DFT results

TaNi5 [P-62m, No. 189], uniaxial [0001] strain of -4.5%
functional: PBEsol+DMFT
electronic specific heat coefficient Cel/T: 12.312 mJ/(mol K²)

Hf6Nb2MoIn3 [Cmmm, No. 65]
functional: PBEsol+DMFT
electronic specific heat coefficient Cel/T: 19.68 mJ/(mol K²)

CrIr3 [Pm-3m, No. 221], uniaxial [111] strain of +1.5%
functional: PBEsol+DMFT
electronic specific heat coefficient Cel/T: 18.632 mJ/(mol K²)

Fe3Ir [P6_3/mmc, No. 194], -1.5% equibiaxial strain in (0001)
functional: PBEsol+DMFT
electronic specific heat coefficient Cel/T: 15.392 mJ/(mol K²)

Mg4RuAg3 [P4/mmm, No. 123]
functional: PBEsol+DMFT
electronic specific heat coefficient Cel/T: 12.336 mJ/(mol K²)

ZrTiV10 [C2/m, No. 12]
functional: PBEsol+DMFT
electronic specific heat coefficient Cel/T: 70.90 mJ/(mol K²)

Zr2TiVS8 [P-3m1, No. 164], P = 1 GPa
functional: PBEsol+DMFT
electronic specific heat coefficient Cel/T: 40.69 mJ/(mol K²)

V2S3Te [P3m1]
functional: PBEsol+DMFT
electronic specific heat coefficient Cel/T: 33.240 mJ/(mol K²)

LiNi2P2 [I4/mmm, No. 139], +1.5% equibiaxial strain in (001)
functional: PBEsol+DMFT
electronic specific heat coefficient Cel/T: 7.355 mJ/(mol K²)

nickel monoboride (NiB) [Pnma, No. 62]
functional: PBEsol+DMFT
electronic specific heat coefficient Cel/T: 2.078 mJ/(mol K²)

Sc5Nb2O12 [C2/m, No. 12]
functional: PBEsol+DMFT
electronic specific heat coefficient Cel/T: 3.08 mJ/(mol K²)

delafossite PdCoO2 [R-3m, No. 166], -1.6% equibiaxial strain in (10-10)
functional: PBEsol+DMFT
electronic specific heat coefficient Cel/T: 1.312 mJ/(mol K²)
experimental value: unstrained PdCoO2 (R-3m): Sommerfeld coefficient = 1.28 mJ/(mol K²)

Ni3N [P6322]
functional: PBEsol+DMFT
electronic specific heat coefficient Cel/T: 7.908 mJ/(mol K²)

Ti2IrGe2 [P4/mbm, No. 127]
functional: PBEsol+DMFT
electronic specific heat coefficient Cel/T: 10.635 mJ/(mol K²)

MnAl2Si [P6_3/mmc, No. 194]
functional: PBEsol+DMFT
electronic specific heat coefficient Cel/T: 5.264 mJ/(mol K²)

MnBSi [P2_1/m, No. 11]
functional: PBEsol+DMFT
electronic specific heat coefficient Cel/T: 1.293 mJ/(mol K²)

TaCoNiGa [F-43m]
functional: PBEsol+DMFT
electronic specific heat coefficient Cel/T: 12.788 mJ/(mol K²)

VFeNi2 [P4/mmm, No. 123], +1% equibiaxial strain in (001)
functional: PBEsol+DMFT
electronic specific heat coefficient Cel/T: 22.896 mJ/(mol K²)

WMo2Al8 [C2/m, No. 12], (100) facet, 9.0 Å thin film
functional: PBEsol+DMFT
electronic specific heat coefficient Cel/T: 16.69 mJ/(mol K²)

ZrCo2Ga [Fm-3m, No. 225], at the lattice parameters of ZrPd2Ga
functional: PBEsol+DMFT
electronic specific heat coefficient Cel/T: 45.96 mJ/(mol K²)

LaCoPdSb2 [P4/nmm]
functional: PBEsol+DMFT
electronic specific heat coefficient Cel/T: 6.655 mJ/(mol K²)

SrCaIr2Fe2Si4 [C222, No. 21], at the lattice parameters of SrCaIr2Fe2Ge4
functional: PBEsol+DMFT
electronic specific heat coefficient Cel/T: 22.55 mJ/(mol K²)

NiVSb2 [P6_3/mmc, No. 194]
functional: PBEsol+DMFT
electronic specific heat coefficient Cel/T: 13.220 mJ/(mol K²)

LiRuNiGa [F-43m, No. 216]
functional: PBEsol+DMFT
electronic specific heat coefficient Cel/T: 8.920 mJ/(mol K²)